First-principles data

DFT-r2SCAN predicts that rhombohedral Rh3Fe6N (R-3m, no. 166) has a field gradient Vzz (Rh) of -1.86 ×10²¹ V/m² and a field gradient's asymmetry (Rh) of 0.76. PET-MAD-S 1.6 (machine-learned potential) predicts that ZnTe (F-43m) (+0.8% uniaxial strain along [111]) has a volume of 28.6 Å³/atom. As measured, unstrained ZnTe (F-43m) has a volume of 28.22 Å³/atom (diffraction). PBEsol+SOC gives hexagonal ZnSrSi (P-6m2, no. 187) (with the lattice vectors of LaZnSi) a density of states within about 0.2 eV of the Fermi level of 0.409 states/eV per atom. r2SCAN+rVV10 gives monoclinic YAt3 (C2/m, no. 12) a layer ionisation energy of 6.17 eV, a layer electron affinity of 3.33 eV, a layer thickness between outermost nuclei of 3.65 Å, a layer strain when freed of 0.3 %, a layer spacing in the crystal of 7.19 Å and a shortest contact between layers of 4.35 Å. r2SCAN+rVV10 gives Sr2SnTe4 (Ama2) a shear modulus of 12.6 GPa, a Young's modulus of 32.3 GPa, a Poisson ratio of 0.28, a density of 5.17 g/cm³, a hydrostatic bulk modulus of 23.8 GPa and a universal anisotropy index of 0.22. DFT-r2SCAN predicts that a (110)-oriented orthorhombic dicalcium stannate surface (Pbam, no. 55) (outermost layer Ca, subsurface O) has an outer atoms move out from slab middle (Ca) of -0.27 Å. r2SCAN+rVV10 shifted to the HSE06 gap gives hexagonal Y2TlRbS4 (P-6m2, no. 187) a refractive index at long wavelengths of 2.35, an electronic permittivity of 5.50, a refractive index at 589 nm of 2.48, a birefringence at long wavelengths of 0.005, a birefringence at 589 nm of 0.006 and a Abbe number of 14. DFT-r2SCAN predicts that tetragonal FeMgSb (P4/nmm, no. 129) has a volume of 19.4 Å³/atom. DFT-PBEsol predicts that ScTaNi4Ga2 (P-6m2) has a formation energy of -0.52 eV/atom. DFT-r2SCAN predicts that trigonal IrMgSrO6 (P312, no. 149) has an absorption of a small sphere in water (400 to 700 nm) of 38 μm²/μm³ and an absorption of a small sphere in water (700 to 1350 nm) of 3.3 μm²/μm³. DFT-r2SCAN gives monoclinic Rh3RuZr2Hf2 (Pm, no. 6) (Amm2 chemical order, 20% hetero-pairs) a density of states within about 0.4 eV of the Fermi level of 0.447 states/eV per atom and an energy relative to the Amm2 order with 40% unlike pairs of 28.22 meV/atom. r2SCAN + spin-orbit coupling predicts that p-type carriers in tetragonal B2CS (I-42d, no. 122) has a highest power factor over relaxation time (300 K) of 8.4 ×10¹⁰ W/(m K² s), a highest power factor over relaxation time (600 K) of 28 ×10¹⁰ W/(m K² s) and a highest power factor over relaxation time (900 K) of 58 ×10¹⁰ W/(m K² s). DFT-HSE06 predicts that tetragonal strontium lanthanum gallate (I4mm, no. 107) has an electron effective mass of 0.58 m_e. DFT-r2SCAN gives cubic Al4Co4Y3 (I-43m, no. 217) a log moment slope with log volume of 10.7 and a hydrostatic bulk modulus of 80.1 GPa. r2SCAN+U predicts that tetragonal BaMn2CmO5 (P4/mmm, no. 123) has a nearest neighbours (Mn–O) of 2.02 Å, a nearest neighbours (Cm–O) of 2.48 Å and a nearest neighbours (Ba–O) of 2.81 Å. MVS gives a (001)-oriented orthorhombic scandium monogermanide surface (Pnma, no. 62) (10.8 Å thick) a work function of 3.92 eV. r2SCAN shifted to the HSE06 gap gives Ba2SrTi2O7 (I4/mmm) a refractive index at 589 nm (across c) of 2.22 and a refractive index at 589 nm (along c) of 2.26. DFT-r2SCAN predicts that triclinic dipotassium dimolybdate (P-1, no. 2) has a formation energy of -2.25 eV/atom. DFT-r2SCAN predicts that orthorhombic AlY3S6 (Cmc2_1, no. 36) has an electron mass (along a) of 0.35 m_e, an electron mass (along b) of 1.8 m_e and an electron mass (along c) of 3.1 m_e. DFT-r2SCAN predicts that tetragonal Ir4Th2LiSi3 (P-4m2, no. 115) has a reflectance (450 nm) of 47 %, a reflectance (550 nm) of 46 %, a reflectance (633 nm) of 47 % and a reflectance (650 nm) of 48 %. DFT-r2SCAN gives trigonal Ga2Ta4CN (P-3m1, no. 164) an interband ε2 (0.5 eV) of 34, an interband ε2 (0.75 eV) of 30, an interband ε2 (1 eV) of 26, an interband ε2 (1.25 eV) of 25, an interband ε2 (1.5 eV) of 22 and an interband ε2 (2 eV) of 24. r2SCAN with HSE06 band edges predicts that a vacant Fe site (VFe) in arsenopyrite iron sulfarsenide (remark: further charges may be stable) has a transition level above valence band (+1/0) of 0.74 eV, a transition level below conduction band (+1/0) of 0.54 eV, a transition level above valence band (0/-1) of 0.89 eV and a transition level below conduction band (0/-1) of 0.39 eV. DFT-PBEsol gives a (001)-oriented monoclinic Sr3Si2As4 surface (C2/c, no. 15) (6.2 Å thick) (remark: doubtful: this method may have relaxed the cell to another structure than the given one) a surface electron affinity of 3.44 eV. r2SCAN+U gives alpha-manganese(IV) oxide (remark: without scattering by spins) a lattice thermal conductivity along a at 300 K by the Boltzmann equation in r2SCAN+U of 35.97 W/(m K), a lattice thermal conductivity along b at 300 K by the Boltzmann equation in r2SCAN+U of 35.97 W/(m K), a lattice thermal conductivity along c at 300 K by the Boltzmann equation in r2SCAN+U of 111.13 W/(m K), a lattice thermal conductivity in its best direction at 300 K by the Boltzmann equation in r2SCAN+U of 111.13 W/(m K) and a mean lattice thermal conductivity with one isotope of each element at 300 K by the Boltzmann equation in r2SCAN+U of 61.11 W/(m K). Experiment gives MnO2 (I4/m) a thermal conductivity of 0.65 W/(m K) (α, 300 K, n-type, hydrothermally synthesized sample).